Simulation summary

[PBEsol] CoPt2Ni5 [I4/mmm], +0.75% [001] uniaxial strain: DOS within ~0.2 eV of EF = 1.385 states/eV per atom, spin polarisation in the vicinity of the Fermi level = -68.06 %, max. atomic spin moment ms = 1.858 μ_B, E_strain = 0.302 meV atom⁻¹, uniaxial normal stress (compression negative) = 1.018 GPa
[r2SCAN] (0001)-oriented Mg2MoCr3C2 surface [P6_3/mmc]: surface energy σ = 1.4 J/m2
[r2SCAN with HSE06 band edges] MgZn2S3 [Imm2], N on the S site, Wyck. 2b, frac. coords. 0 0.5 0.23: number of unpaired electrons (q = +2) = 1, number of unpaired electrons (q = +1) = 0.00, number of unpaired electrons (q = 0) = 1, number of unpaired electrons (q = -1) = 0.00
[r2SCAN and r2SCAN+rVV10] Ca4GeSe5 [I4] (remark: signs depend on the cell's orientation): electronic contribution to the Pockels coefficient r33 = -3.99 pm/V, electronic contribution to the Pockels coefficient r51 = -0.69 pm/V, electronic contribution to the Pockels coefficient r13 = -0.70 pm/V, electronic contribution to the Pockels coefficient r41 = 0.00 pm/V
[PET-OMat-S (machine-learned potential)] Ta2C (tantalum hemicarbide) [P-31m] (remark: without LO-TO splitting): ω_max(Γ) = 640 cm-1
[r2SCAN] AcSnSbO6 [P-31c]: formation enthalpy = -2.4 eV per atom
[r2SCAN+rVV10] H10B2N2 (hydrazine bisborane) [Pc]: electron effective mass at 4° from the a axis = 0.95 m_e, electron m* (∥ b) = 1.1 m_e, electron mass 4° off the ab-plane normal = 4.2 m_e
[GAM] FeSi-type RuSi [P213], -1% biaxial strain in the (111) plane (remark: without LO-TO splitting): ω_max(Γ) = 488 cm-1
[r2SCAN+rVV10] MgNiFeSnSe4 [Pc]: formation enthalpy = -0.6 eV per atom
[HSE06] β-zinc orthoarsenite: computed minimum direct band gap = 5.15 eV, computed energy gap including spin-orbit interaction = 5.15 eV
[r2SCAN] perovskite YGaO3 [Pnma], evaluated at temperature T = 300 K: median free path ℓ of the phonons that carry heat = 42 nm, median vg of heat-carrying phonons = 3.5 km s⁻¹, median heat-carrier lifetime = 9.7 ps
[r2SCAN] Y4SiSe2S [P2/m]: elastic stiffness C44 = 67.3 GPa, elastic stiffness C55 = 67.1 GPa, elastic stiffness C66 = 53.8 GPa, elastic stiffness C15 = -21.9 GPa, elastic stiffness C25 = 20.9 GPa, elastic stiffness C35 = 0.5 GPa
[r2SCAN] SrCaZnF6 [P-31c], at 300 K: lattice thermal conductivity κL in the a direction = 2.2 W/m-K, lattice thermal conductivity κl in the b direction = 2.2 W/m-K, κph ∥ c = 2.2 W/m-K
[r2SCAN] Zr2TiSe4 [C2/m]: mean Bader basin volume V_Bader of Zr = 14.4 Å³, mean Bader basin volume V_Bader of Ti = 11.3 Å³, mean Bader basin volume V_Bader of Se = 28.6 Å³
[r2SCAN] CdSeO4 [Pmn21], at 300 K: κL along a in a single 100 nm grain = 1.3 W/m-K, lattice thermal conductivity κL of an individual 100 nm crystallite along the b axis = 1.4 W/m-K, intragrain lattice thermal conductivity along c for a grain size of 100 nm = 1.5 W/m-K
[r2SCAN] MnCr2Se2S2 [F-43m]: NV (300 K) = 4e+20 per cm³, energy separation to the next valence band of the same spin = 0.00 eV, magnitude of the VBM offset between spin channels = 0.39 eV
[HSEsol] corundum-type Mg4Nb2O9: static dielectric constant = 13; vs experimental value: static permittivity 11 (corundum structure, microwave range)
[PET-OMat-S (machine-learned potential)] MnNi6Cd [P-6m2]: c44 = 54.19 GPa, ν (Hill average) = 0.330, longitudinal sound velocity vl (polycrystalline) = 5.140 km s⁻¹, shear sound speed (polycrystalline) = 2.588 km s⁻¹, elastic Debye temperature θD = 375.7 K
[r2SCAN+rVV10] Tl3Ac3US8 [R-3m]: shortest U–S distance = 2.74 Å, shortest Ac–S distance = 2.96 Å, shortest Tl–S distance = 3.26 Å
[r2SCAN+rVV10] Tl2MnHf2Se6 [C2/m]: mean on-site force constant Φii of Tl = 26 N/m, mean on-site force constant Φii of Mn = 55 N/m, mean on-site force constant Φii of Hf = 140 N/m, mean on-site force constant Φii of Se = 102 N/m
[r2SCAN] TaMo8 [I4/mmm]: lowest zone-center optical phonon frequency (negative if imaginary) = 126.8 cm-1
[PBEsol] GaAl2N3 [Imm2], under 20 GPa: lowest zone-center optical phonon frequency (negative if imaginary) = 207.9 cm-1, orientationally averaged electronic relative permittivity εr,∞ = 4.809, long-wavelength index of refraction (isotropic average) = 2.193; vs experimental value: GaAl2N3 (alloy, P63mc): refractive index 2.211 (film, along c, prism coupling at 632.8 nm)
[r2SCAN] V4Ge2CN [P-3m1] (remark: The state that began with all its spins parallel has lost its moments, and lies 13 meV per spin above this order in r2SCAN, which is far less than parallel spins do in the model. So its spins don't follow the model, and none of these values can be relied on): TMF = 388 K
[r2SCAN] YAu2Ge2 [I4/mmm]: yttrium 4d density of states at the Fermi energy per eV per yttrium atom = 0.41, gold 5d density of states at the Fermi energy per eV per gold atom = 0.075, germanium 4s density of states at the Fermi energy per eV per germanium atom = 0.034, germanium 4p density of states at the Fermi energy per eV per germanium atom = 0.22
[r2SCAN+U+rVV10] ZnCr2F12 [P-1]: E_above_hull = 0.0 meV atom⁻¹, ρ = 3.75 g/cm3
[r2SCAN] NiTeSe2 [P1]: DOS at EF with SOC = 0.27 per eV per atom
[r2SCAN] Ni2RuZnN [P4/mmm]: cell volume per atom = 11 Å³ per atom
[vdW-DF3-opt2] Tl2TeI6 [P2_1/c]: formation enthalpy = -0.4 eV per atom
[r2SCAN+rVV10] SiO2 (001) [I-42d] on top of CdBr2 (0001) [4H polytype]: interface separation energy = 0.674 J/m2, closest atomic contact across the interface = 2.19 Å, interface dipole Δ = 2.28 eV
[r2SCAN] Y4InSn3 [Pmm2]: spectral position of the reflectivity minimum = 690 nm, reflectance at the dip minimum = 40 %
[r2SCAN+rVV10] Sr2Pt4InBi3 [P-4m2]: DOS at EF with SOC = 0.51 per eV per atom
[r2SCAN] ScRhAgAu [Pmmm]: mean Bader basin volume V_Bader of Sc = 10.1 Å³, mean Bader basin volume V_Bader of Rh = 18.9 Å³, mean Bader basin volume V_Bader of Ag = 16.7 Å³, mean Bader basin volume V_Bader of Au = 20.6 Å³